Within RPA@PBEsol, rhombohedral Sc2BiS (R-3m, #166) (remark: doubtful: it includes the strain energy of another functional's geometry) is found to have a heat of formation of -1.4 eV per atom.
Within r2SCAN, rhombohedral In5As4Sb (R3m, #160) (under 2 GPa pressure) is found to have a lowest zone-center optical phonon frequency (negative if imaginary) of 27.31 cm⁻¹.
Cs2Cd2BrCl5 (Cm) was studied in PET-MAD-S 1.6 (machine-learned potential), where its lowest zone-center optical phonon frequency (negative if imaginary) equals 38.15 cm⁻¹.
Within r2SCAN, cubic Cs2Ba2(CO3)3 (I2_13, #199) (remark: signs depend on the cell's orientation) is found to have a r41^el of 0.14 pm/V.
cubic CoScTe (F-43m, #216) was studied in r2SCAN's bands fitted to HSE06's (with spin-orbit coupling), where its Eg used (HSE06+SOC) equals 1.25 eV.
tetragonal CrF3 (P4/mbm, #127) was studied in r2SCAN+U, where its Néel transition temperature equals 103 K, its magnetic ordering temperature in the mean-field approximation equals 149 K, its asymptotic Curie temperature equals -150 K, its energy span of the magnon dispersion equals 26 meV, its maximum magnon velocity v_max equals 11 km s⁻¹ and its slowest magnon speed equals 7.3 km s⁻¹. In the lab, CrF3 (VF3 type, R-3c) shows a Néel temperature of 69.8 K (canted antiferromagnet). In the lab, CrF3 (rhombohedral, R-3c) shows a Curie-Weiss temperature of -125 K.
Within r2SCAN+rVV10, orthorhombic Ge2Te2S (Cmc2_1, #36) (remark: has imaginary modes) is found to have a most negative vibrational frequency of the lattice of -40 cm⁻¹ and a frequency of the highest phonon mode of 304 cm⁻¹.
Within r2SCAN+rVV10, rhombohedral KNpPo2 (R-3m, #166) is found to have a heat of formation of -1.2 eV per atom.
Within evGW0@PBEsol, CuBiW2O8 (P1) (at 5 GPa) is found to have a calculated E_gap of 2.1 eV. Measurements on CuBiW2O8 (P1) at ambient pressure find a band gap of 1.8 eV (powder, UV-visible absorption).
As_i diffusion in zinc-blende GaP (1+ charge state) was studied in RPA+ on r2SCAN's orbitals, where its E_mig for diffusion in three dimensions equals 0.83 eV.
grattarolaite (Fe3O3(PO4)) (R3m) was studied in r2SCAN+U and HSE06, where its elastic tensor component C11 equals 205 GPa, its elastic tensor component C12 equals 110 GPa, its elastic tensor component C13 equals 131 GPa, its elastic tensor component C33 equals 266 GPa, its elastic tensor component C44 equals 63.8 GPa and its elastic tensor component C14 equals -10.4 GPa.
Within derived from the RPA on formation and cohesion (on r2SCAN's orbitals), FeZn (P4/mmm) is found to have an energy of formation of the compound per atom of zinc at the RPA level of -0.14 eV.
monoclinic SiAs (C2/m, #12) was studied in HSE06+SOC, where its intrinsic thermopower at 900 K equals -215 μV K⁻¹.
tetragonal Mn3Pt12Ag (P4/mmm, #123) was studied in r2SCAN, where its absolute local spin moment on Mn including SOC equals 4.05 μB.
Within r2SCAN, LaCu2Al (R-3m) is found to have a ρλ along the worst axis of 17.1 ×10⁻¹⁶ Ω m².
Zr2Co2Si (C2/c) was studied in r2SCAN, where its bare Drude plasma energy equals 2.72 eV, its minimum unscreened ħω_p over polarizations equals 2.25 eV, its lowest plasmon excitation energy equals 17.60 eV, its localised surface plasmon Q factor (−ε1/ε2) for 633 nm light equals 0.13, its percentage of solar radiation absorbed by an opaque slab equals 41 % and its VLT (10 nm film) equals 22 %.
Within an index that was given by hand, trigonal TbAlSi2 (P-3m1, #164) (gap: HSE06) (remark: with an index that was given by hand) is found to have a reticle-induced offset in best focus between two pitches of 11.7 nm, a film thickness required to reach an optical density of 3 at 193 nm of 46 nm, a dense-line contrast of the mask of 91.9 %, a Re(ñ) of the film at 193 nm of 1.20 and a k (film, λ = 193 nm) of 2.38.
Within r2SCAN, rhombohedral Mg4PdZn2 (R-3m, #166) is found to have a wavelength at the reflectance minimum of 670 nm and a reflectivity at the dip of 64 %.
rhombohedral In8Ga6Sn (R-3, #148) was studied in r2SCAN, where its Drude plasma energy ħΩ_p equals 5.68 eV, its root-mean-square Fermi velocity equals 8.16 ×10⁵ m/s, its figure of merit ρ0λ equals 13.5 ×10⁻¹⁶ Ω m², its smallest principal plasma frequency equals 5.44 eV, its maximum plasma frequency equals 6.12 eV and its resistivity × MFP along the best axis equals 12.0 ×10⁻¹⁶ Ω m².
orthorhombic Au3InBi2 (Cmcm, #63) was studied in r2SCAN+rVV10, where its DOS at the Fermi level (SOC included) equals 0.29 per eV per atom.
Within r2SCAN, the tetragonal La5Ag4Zn(105) surface (P4/mmm, #123) (outermost layer La5Ag4Zn, subsurface La5Ag4Zn) is found to have a WF of 3.0 eV.
Within r2SCAN, orthorhombic Co4Ni3 (Immm, #71) is found to have an average volume per atom of 11 Å³/atom.
Within r2SCAN+U, trigonal RbCeMgBr6 (P-31c, #163) is found to have a cerium site moment of 1.01 μB.
orthorhombic Pb2ZrTiO6 (Pmm2, #25) ((001)-plane biaxial strain: -1.5%) was studied in PBEsol, where its strain perpendicular to the (001) plane equals 2.852 %.